Ag₃Bi₂ in C2/m | MACE-MPA-0 (machine-learned potential) | volume 24.2 Å³ per atom
CdZn₅Te₆ in P3m1 | DFT (r2SCAN) | volume 29.7 Å³ per atom
Fe₂MoO₅ in P2₁/m | r2SCAN+U | volume 14.2 Å³ per atom
LiIrS₂ in P3̄m1 | MACE-MPA-0+D3(BJ) (machine-learned potential) | volume 15.5 Å³ per atom
MgIn2Se4 in R-3m | r2SCAN+rVV10 | volume 27.1 Å³ per atom
Na₃Ba₇Pt₂ in Cmmm | DFT (r2SCAN) | volume 50.8 Å³ per atom
CsLa₂CuSe₄ in Cmcm | r2SCAN+rVV10 | volume 29.9 Å³ per atom [expt.: volume = 29.83 Å³/atom (diffraction)]
Li₄SrN₂ in I4₁/amd | DFT (r2SCAN) | volume 13.8 Å³ per atom